Simulation summary

## BeZnS2 in I-42d
HSE06 results
calculated widest gap near the Fermi level: 4.164 eV
calculated gap between filled and empty levels: 4.164 eV

## BN in P-6m2, Au substituting for B (site 1 of 2), 12.5% Au
r2SCAN+rVV10 results
calculated widest gap near the Fermi level: 1.281 eV
calculated gap between filled and empty levels: 0.000 eV
lab value: undoped BN (P-6m2): optical gap = 6.04 eV (deep-UV cryogenic micro-photoluminescence of the exciton)

## SrCu2Se2 in P-3m1
PBEsol results
calculated widest gap near the Fermi level: 0.477 eV
calculated gap between filled and empty levels: 0.477 eV

## CaMg2PAs in P3m1, neutral P-on-As antisite, 45-atom cell
r2SCANh results
calculated widest gap near the Fermi level: 2.224 eV
calculated gap between filled and empty levels: 2.224 eV

## H3Sn2PCO3Cl2 in P-1
HSE06 results
calculated widest gap near the Fermi level: 4.285 eV
calculated gap between filled and empty levels: 4.285 eV

## RbAg3Br6 in P1, Cl substituting for Br (site 2 of 6), 5.56% Cl
HISS results
remark: doubtful: the cells may differ in a second way, such as a distortion that only some of them made, so their differences needn't come from the stated change
calculated widest gap near the Fermi level: 2.865 eV
calculated gap between filled and empty levels: 0.628 eV

## Li₂CeN₂ in P3̄m1, no. 164, substitutional O impurity at the N site, 1 in every 12 substituted
HSE06 results
calculated widest gap near the Fermi level: 1.818 eV
net spin moment of the cell: 1 μB
largest spin moment on one atom: 0.325 μB

## Cd2Zn2STe3 in Amm2, Se substituting for Te (site 2 of 2), 1 in 12
PBEsol+D3(BJ) results
calculated widest gap near the Fermi level: 0.384 eV
calculated gap between filled and empty levels: 0.384 eV

## Zr₃Pd₄Sb₄ in I4̄2m, no. 121
HSE06 results
calculated widest gap near the Fermi level: 0.947 eV
calculated gap between filled and empty levels: 0.947 eV

## Al₂O₃ in Cm, no. 8
DD-RSH-CAM results
calculated widest gap near the Fermi level: 8.743 eV
calculated gap between filled and empty levels: 8.743 eV
lab value: Al2O3 (phase not stated): band gap = 8.7 eV (approximate value)

## ordered MoSe₀.₅Te₁.₅ in P1, no. 1
HSE06 results
calculated widest gap near the Fermi level: 1.176 eV
calculated gap between filled and empty levels: 1.176 eV

## SrRuCoO6 in P312
HSE06 results
calculated widest gap near the Fermi level: 0.932 eV
calculated gap between filled and empty levels: 0.932 eV
largest spin moment on one atom: 0.801 μB

## As₂Se₃ in C2/m, no. 12
HSE06 results
calculated widest gap near the Fermi level: 1.073 eV
calculated gap between filled and empty levels: 1.073 eV
lab value: As2Se3 (amorphous): optical gap = 1.76 eV (298 K, Tauc gap)

## Pb₃Ti₂SnO₉ in Pmm2, no. 25
HSE06 results
calculated widest gap near the Fermi level: 3.248 eV
calculated gap between filled and empty levels: 3.248 eV

## hexagonal delafossite YCuO₂, substitutional Re impurity at the Y site, 1 in every 8 substituted
HSE06 results
remark: doubtful
calculated widest gap near the Fermi level: 1.240 eV
lab value: undoped YCuO2 (phase not stated): optical gap = 3.5 eV

## Al₆BAs₇ in R3m, no. 160
HSE06 results
calculated widest gap near the Fermi level: 1.073 eV
calculated gap between filled and empty levels: 1.073 eV